DFT results

Mn1 Rh2 S4 [No. 227] was studied in r2SCAN+rVV10, where its theoretical direct gap Eg^dir equals 0.93 eV.
rubidium hexafluorohafnate [No. 164] was studied in HSE06, where its theoretical direct gap Eg^dir equals 9.66 eV.
Within HSE06, As2 Pt1 Rb2 [No. 63] is found to have a theoretical direct gap Eg^dir of 1.38 eV and a density of 5.45 g/cm3.
boron oxide [No. 9] was studied in HSE06, where its theoretical direct gap Eg^dir equals 7.97 eV and its density equals 1.89 g/cm3. Experiment gives B2O3 (amorphous) a density of 1.8 g/cm³ (ambient conditions).
inverse spinel copper cobaltite [No. 74] was studied in r2SCAN+rVV10, where its theoretical direct gap Eg^dir equals 0.18 eV. When CuCo2O4 (spinel, Fd-3m) is measured, the optical gap is 1.38 eV (powder, direct transition, 32 nm crystallites, diffuse reflectance).
wolframite-type manganese molybdate was studied in HSE06, where its theoretical direct gap Eg^dir equals 2.94 eV and its density equals 5.19 g/cm3. In experiments on MnMoO4 (α, C2/m), the density is 4.02 g/cm³.
Within HSE06, BiInSe2I [R3m] is found to have a theoretical direct gap Eg^dir of 1.43 eV.
Within HSE06, rock-salt germanium selenide [No. 225] is found to have a theoretical direct gap Eg^dir of 0.09 eV. Experimentally, GeSe (Pnma) has a smallest direct gap of 1.15 eV (single crystal, room-temperature absorption).